Computed values

- Ac4 O12 Ti3 (R$\bar{3}$, no. 148): DFT (r2SCAN) bulk modulus 155 GPa
- La1 Sb12 Ti4 (Im$\bar{3}$, no. 204): DFT (r2SCAN) bulk modulus 63 GPa
- Co1 F6 Ti1 (R$\bar{3}$, no. 148): r2SCAN+U bulk modulus 20 GPa
- Fe1 Ni1 Si2 Zr1 (I$\bar{4}$m2, no. 119): DFT (r2SCAN) bulk modulus 167 GPa
- Cu3Si (P63/mmc): DFT (r2SCAN) bulk modulus 165 GPa
- Ba1 Pd2 Zn5 (Immm, no. 71): DFT (r2SCAN) bulk modulus 48 GPa
- BaAg2F4 (Pnma): DFT (r2SCAN) bulk modulus 55 GPa
- CaAgAl6 (P4/mmm): DFT (r2SCAN) bulk modulus 72 GPa
- B4 Sc1 Ti1 (Pmmm, no. 47): DFT (r2SCAN) bulk modulus 225 GPa
- LaRhAsN (P4/nmm): DFT (r2SCAN) bulk modulus 145 GPa
- As3 S2 Sn1 Y6 (C2/m, no. 12): DFT (r2SCAN) bulk modulus 78 GPa
- orthorhombic Ni$_3$(AsO$_4$)$_2$: r2SCAN+U bulk modulus 151 GPa
- LaNiAl6 (P4/mmm): DFT (r2SCAN) bulk modulus 91 GPa
- Ag2 Au5 Pd4 (P$\bar{1}$, no. 2): DFT (r2SCAN) bulk modulus 155 GPa
- Al1 Cu2 O7 Sr2 Y1 (Ima2, no. 46): DFT (r2SCAN) bulk modulus 127 GPa
- Au2 Se2 Sr1 (I4$_1$/amd, no. 141): r2SCAN+rVV10 bulk modulus 40 GPa
- N1 Pt1 Sc3 (Pnma, no. 62): DFT (r2SCAN) bulk modulus 136 GPa
- Cu1 Pd1 Pt2 (P4/mmm, no. 123): DFT (r2SCAN) bulk modulus 221 GPa
- PbCrO4 (P21/c): DFT (LDA) bulk modulus 62 GPa [expt.: bulk modulus = 57 GPa (powder, 295 K, X-ray diffraction in a diamond cell)]
- As4 Mn1 Sr4 (P4$_2$/nmc, no. 137): DFT (r2SCAN) bulk modulus 44 GPa
- Ba2TiVO6 (I4/mmm): r2SCAN+U bulk modulus 164 GPa
- Al1 N4 Sc3 (Cmmm, no. 65): DFT (r2SCAN) bulk modulus 221 GPa
- Si2 Ta1 Ti2 (P4/mbm, no. 127): DFT (r2SCAN) bulk modulus 175 GPa
- HfPdIn (P-62c): DFT (r2SCAN) bulk modulus 142 GPa
- Al4 Rh1 Si2 Sr1 (R$\bar{3}$m, no. 166): DFT (r2SCAN) bulk modulus 77 GPa
- Cu1 O1 Sc3 (Pm$\bar{3}$m, no. 221): DFT (r2SCAN) bulk modulus 111 GPa
- Au2 Cd1 Si1 Te4 (I$\bar{4}$2m, no. 121): PET-OMAD-S (machine-learned potential) bulk modulus 55 GPa
- Ba3SrNb2O9 (P-3m1): DFT (r2SCAN) bulk modulus 97 GPa
- O9 Pb3 Sn1 Ti2 (P4mm, no. 99): MACE-MPA-0 (machine-learned potential) bulk modulus 69 GPa
- Ag2 Co1 Cu2 (I4/mmm, no. 139): MACE-MPA-0 (machine-learned potential) bulk modulus 109 GPa
- Mg1 Pd4 Sb1 (Cmmm, no. 65): DFT (r2SCAN) bulk modulus 140 GPa
- Mg2 Sb3 Sr2 (C2/m, no. 12): r2SCAN+rVV10 bulk modulus 40 GPa